1. C13H10ClNO in P-1: hybrid DFT (HSE06) theoretical band gap 4.02 eV
2. intermetallic PaPt3 in P63/mmc: HSE06, intrinsic part, bands filled at 300 K spin Hall conductivity in HSE06 257 ħ/e S/cm, spin Hall conductivity in HSE06 with the spin along its own flow 48 ħ/e S/cm
3. intermetallic Y2RhCu2 in C2/m: DFT (r2SCAN) shear modulus 25.8 GPa, Young's modulus 70.4 GPa, Poisson ratio 0.36, density 6.90 g/cm³, hydrostatic bulk modulus 85.5 GPa, universal anisotropy index 1.2
4. intermetallic Sr2PtAuGa4 in Amm2: DFT (r2SCAN) plasma frequency 4.41 eV, rms Fermi velocity 6.42 ×10⁵ m/s, resistivity times mean free path 17.1 ×10⁻¹⁶ Ω m², lowest plasma frequency 3.64 eV, highest plasma frequency 5.25 eV, resistivity times mean free path along best axis 12.9 ×10⁻¹⁶ Ω m²
5. barium iridium oxide (Ba3IrO7) in P4/mbm: DFT (r2SCAN) states at the Fermi level 0.38 per eV per atom
6. amorphous arsenic-tellurium (26 at.% As and 74 at.% Te): r2SCAN with HSE06's shift refractive index at 1550 nm 4.635
7. calcium magnesium germanide (CaMgGe) in Pnma, lithium dopant on a magnesium site (Li_Mg): DD-RSH-CAM transition level above valence band (0/-1) 0.00 eV, transition level below conduction band (0/-1) 0.19 eV
8. BaBiCuTe3 in Cmcm: DFT (r2SCAN) volume 32.3 Å³ per atom
9. GaAlCuS3Br in Cm, +1.5% shear strain between [001] and [010]: DFT (PBEsol) (remark: doubtful) mean electronic relative permittivity 6.215, long-wavelength refractive index (mean over directions) 2.493
10. cesium lithium hafnium selenide (CsLiHfSe3) in Cmcm: r2SCAN+rVV10 electron mass (along a) 0.36 m_e, electron mass (along c) 0.36 m_e
11. 4H-SiC, arsenic dopant on a silicon site (As_Si): hybrid DFT (HSE06) net spin moment (charge +1) 0 μB
12. intermetallic LaMgGa3 in Cmcm: DFT (r2SCAN) (remark: metallic, and in good metals electrons carry most of the heat) bulk over shear modulus 1.68, longitudinal sound speed 4.57 km/s, transverse sound speed 2.64 km/s, mean sound speed 2.93 km/s, Debye temperature 308 K, minimum lattice thermal conductivity 0.69 W/(m K)
13. C7H8CuIN2O in P-1: r2SCAN+rVV10 energy above hull 277 meV/atom, cohesive energy 4.63 eV/atom, density 2.53 g/cm³, formation energy with spin-orbit coupling -0.090 eV/atom
14. γ-PbGe4O9: DFT (r2SCAN) largest longitudinal e 1.41 C/m², largest longitudinal d 16.2 pC/N, largest shear d 34.5 pC/N, size of hydrostatic d 7.9 pC/N, largest longitudinal g 101 mV m/N, largest thickness coupling k2 8.9 %
15. silver fluoride (AgF) in Cmcm: DFT (r2SCAN) volume 14.1 Å³ per atom [experimental value: AgF (Fm-3m): volume = 14.89 Å³/atom (diffraction)]
16. CuH3IO6·H2O in P212121: r2SCAN+rVV10 bulk modulus 50 GPa